Computed values

r2SCAN run on IrCu2Al4 (Cmmm, orthorhombic) finished: enthalpy of formation = -0.53 eV/atom
HSE06 run on Ga2Al3N3P2 (R3m) (remark: doubtful: it includes the strain energy of another functional's geometry) finished: enthalpy of formation = -0.64 eV/atom
r2SCAN+SOC run on Ta3Ru (P4/mmm, tetragonal) finished: enthalpy of formation = -0.32 eV/atom
r2SCAN run on Mg2HgGe (Fm-3m, cubic) finished: enthalpy of formation = -0.14 eV/atom
r2SCAN run on Sc4Sb2AsS (P2/m, monoclinic) finished: enthalpy of formation = -1.46 eV/atom
r2SCAN run on CaCuMg30O32 (P4/mmm, tetragonal) finished: enthalpy of formation = -2.89 eV/atom
PET-OMATPES (a learned potential that was trained on r2SCAN), at its own relaxed structure and not DFT's run on cubic Laves phase GdFe2 finished: enthalpy of formation = 0.12 eV/atom; vs measured: formation enthalpy -34.79 kJ/mol (298 K, solution calorimetry in molten Al)
r2SCAN run on SrZnOSe (Cmc21, orthorhombic) finished: enthalpy of formation = -1.99 eV/atom
r2SCAN run on Ba8Bi15PO48 (P312) finished: enthalpy of formation = -1.54 eV/atom
r2SCAN run on NdCuOSe (P4/nmm, tetragonal) finished: enthalpy of formation = -2.14 eV/atom
r2SCAN+D3(BJ)-ATM+SOC run on In3GaP3Sb (Cm, monoclinic) finished: enthalpy of formation = -0.28 eV/atom
r2SCAN run on Mg2Ga2O5 (C2/m) finished: enthalpy of formation = -2.48 eV/atom